Measured properties

compound & method & volume of the conventional unit cell \\
\hline
NpIr2 (cubic Laves phase (MgCu2 type), Fd-3m, 24 atoms per cell) & experiment & 423.4 Å³, or 17.64 Å³ per atom \\
NpTe2 (ZrSiS type, P4/nmm, Z = 2) & experiment & 176.2 Å³, or 29.37 Å³ per atom \\
Cr5Al8 (D8_10 (Cr5Al8 type), R3m, hexagonal axes, Z = 6) & experiment & 1103 Å³, or 14.15 Å³ per atom \\
ZnC6O10N6H12 (P-1, Z = 1, 220 K, diffraction) & experiment & 335 Å³, or 9.57 Å³ per atom \\
ZnGa2O4 (H1_1 (spinel type), Fd-3m, Z = 8, diffraction) & experiment & 580.1 Å³, or 10.36 Å³ per atom \\
InAgO2 (R-3m, hexagonal axes, 12 atoms per cell, diffraction) & experiment & 175.5 Å³, or 14.63 Å³ per atom \\
C5H9O2 (P-1, Z = 2, 90 K, diffraction) & experiment & 271.9 Å³, or 8.50 Å³ per atom \\
Al2O3 (corundum, R-3c, hexagonal axes, 30 atoms per cell, 300 K, XRD and RHEED) & experiment & 254.1 Å³, or 8.47 Å³ per atom \\
Mn2P (C22 (Fe2P type), P-62m, 9 atoms per cell) & experiment & 110.1 Å³, or 12.23 Å³ per atom \\
C5H4NO2 (C2/c, 96 atoms per cell, 120 K, diffraction) & experiment & 911.3 Å³, or 9.49 Å³ per atom \\
SrHgGeSe4 (Ama2, 28 atoms per cell, 293 K, X-ray diffraction) & experiment & 773 Å³, or 27.61 Å³ per atom \\
Rb2PbCl6 (K2PtCl6 type, Fm-3m, 36 atoms per cell) & experiment & 1061 Å³, or 29.48 Å³ per atom \\
ZrSiTe (PbFCl type, P4/nmm, 6 atoms per cell, X-ray diffraction) & experiment & 130.2 Å³, or 21.69 Å³ per atom \\
Sr2CoMoO6 (I4/m, Z = 2, 295 K, neutron powder diffraction) & experiment & 245.8 Å³, or 12.29 Å³ per atom \\
TiNBr (Pmmn, 6 atoms per cell) & experiment & 109.6 Å³, or 18.26 Å³ per atom \\
UIr3 (Pm-3m, Z = 1) & experiment & 65.11 Å³, or 16.28 Å³ per atom \\
CeMg3 (D0_3 (BiF3 type), Fm-3m, 16 atoms per cell) & experiment & 411.5 Å³, or 25.72 Å³ per atom \\
Li2AlPt (F-43m, Z = 4, diffraction) & experiment & 215.6 Å³, or 13.47 Å³ per atom \\
H5C6BrO3 (P21/c, 60 atoms per cell, 150 K, diffraction) & experiment & 710.7 Å³, or 11.84 Å³ per atom \\
SiBCNH3Cl3 (R3c, hexagonal axes, Z = 18, diffraction) & experiment & 3125 Å³, or 17.36 Å³ per atom \\
Sb2MnO4 (Pb3O4 type, P42/mbc, 28 atoms per cell) & experiment & 451.1 Å³, or 16.11 Å³ per atom \\
Ir3Hf (L1_2, Pm-3m, 4 atoms per cell) & experiment & 60.93 Å³, or 15.23 Å³ per atom \\
TbInAu2 (Fm-3m, 16 atoms per cell) & experiment & 330.4 Å³, or 20.65 Å³ per atom \\
CaMgSiO4 (Pnma, 28 atoms per cell, diffraction) & experiment & 339.8 Å³, or 12.14 Å³ per atom \\
ThRu2 (MgCu2 type, Fd-3m, 24 atoms per cell) & experiment & 447.5 Å³, or 18.65 Å³ per atom \\
Gd2Co7 (β, Gd2Co7 type, R-3m, hexagonal axes, Z = 6) & experiment & 791.5 Å³, or 14.66 Å³ per atom \\
ThSb (B1, Fm-3m, Z = 4) & experiment & 250.6 Å³, or 31.33 Å³ per atom \\
CoTe (NiAs type, P63/mmc, Z = 2, 298 K) & experiment & 70.41 Å³, or 17.60 Å³ per atom \\
RbGd2Ag3Te5 (Cmcm, 44 atoms per cell, 293 K, diffraction) & experiment & 1345 Å³, or 30.57 Å³ per atom \\
YFe6Ge6 (Cmcm, Z = 4, 295 K) & experiment & 734.3 Å³, or 14.12 Å³ per atom \\
SrAlGe (P-6m2, 3 atoms per cell, experimental lattice constant quoted from Evans et al.) & experiment & 76.06 Å³, or 25.35 Å³ per atom \\
Li2ReO3 (R3c, hexagonal axes, 36 atoms per cell, diffraction) & experiment & 316.5 Å³, or 8.79 Å³ per atom \\